crystal & space group & case & functional & remark & result & experiment \\
\hline
ZnAs2 & No. 98 & - & PBEsol on HSE06 bands + SOC & - & 300 K electron mobility averaged over x, y and z 654.8 cm²/(V s); ab-plane electron mobility μ_e at T = 300 K 480.7 cm²/(V s); electron mobility μ_e in the c direction at 300 K 1003 cm²/(V s); Tr(μ_h)/3 at T = 300 K 492.4 cm²/(V s); basal-plane hole mobility at 300 K 373.6 cm²/(V s); hole mobility along the c axis at 300 K 730.2 cm²/(V s) & ZnAs2 (P21/c): hole mobility = 50 cm²/(V s) (1e+16 carriers per cm³, 300 K); ZnAs2 (monoclinic): hole mobility = 50 cm²/(V s) (1e+16 carriers per cm³, 297 K, Hall mobility, p-type, approximate); ZnAs2 (monoclinic, P21/c): electron mobility = 500 cm²/(V s) \\
AlAu8Ag2 & No. 12 & - & DFT-r2SCAN & - & calculated SOC-corrected band gap 0.00 eV & - \\
Cd2HgTe2Se & No. 36 & T = 300 K & r2SCAN+rVV10 & - & 50% quantile of the κ_L-weighted phonon frequency distribution for a 100 nm grain size 31 cm⁻¹; 90% quantile of the κ_L-weighted phonon frequency distribution for a 100 nm grain size 80 cm⁻¹ & - \\
CrSbP2O8 & No. 11 & - & r2SCAN+U & - & main component V_zz of the EFG tensor at Cr -2.80 ×10²¹ V/m²; chromium electric field gradient (EFG) asymmetry parameter 0.56; magnitude of e²qQ/h at the Cr site 10.2 MHz; highest NQR transition frequency for Cr 5.34 MHz; main component V_zz of the EFG tensor at Sb -27.3 ×10²¹ V/m²; antimony electric field gradient (EFG) asymmetry parameter 0.29 & - \\
V2TiC & No. 63 & - & DFT-r2SCAN & - & shortest V–C bond length 2.16 angstrom; shortest Ti–C bond length 2.40 angstrom & - \\
KSnS2 & P63/mmc & start: r²SCAN & G₀W₀@r2SCAN & - & τ_e at 2 eV (G₀W₀) 10.4 fs; G0W0 electron inelastic mean free path at 2 eV 4.4 nm; G0W0 electron inelastic mean free path at 5 eV 0.8 nm & - \\
MnTlAgTe2 & No. 22 & - & DFT-PBEsol & - & unit-cell parameter a 6.003 angstrom; b lattice parameter 6.006 angstrom; unit-cell edge length c 14.79 angstrom; mass density 7.754 g/cm³; avg. NN distance r_NN 2.919 angstrom & - \\
ordered In0.125Ga0.875As & No. 216 & substitutional Sn impurity at the In site, under the most favorable growth conditions for the defect & r2SCAN with HSE06 band edges & further charges may be stable & defect formation enthalpy with the Fermi energy at midgap -0.14 eV & - \\